Laboratory data

Researchers measured CaCu3Ti4O12 (Im-3, 40 atoms per cell, ceramic) and found that its unit cell volume is 403.7 Å³.
Researchers measured C7H13ClOPdS (P-1, Z = 2, 173 K, diffraction) and found that its unit cell volume is 474.7 Å³.
Researchers measured USb2 (P4/nmm, 6 atoms per cell) and found that its unit cell volume is 160.7 Å³.
Researchers measured LiInF4 (Pbcn, 24 atoms per cell, diffraction) and found that its unit cell volume is 276.9 Å³.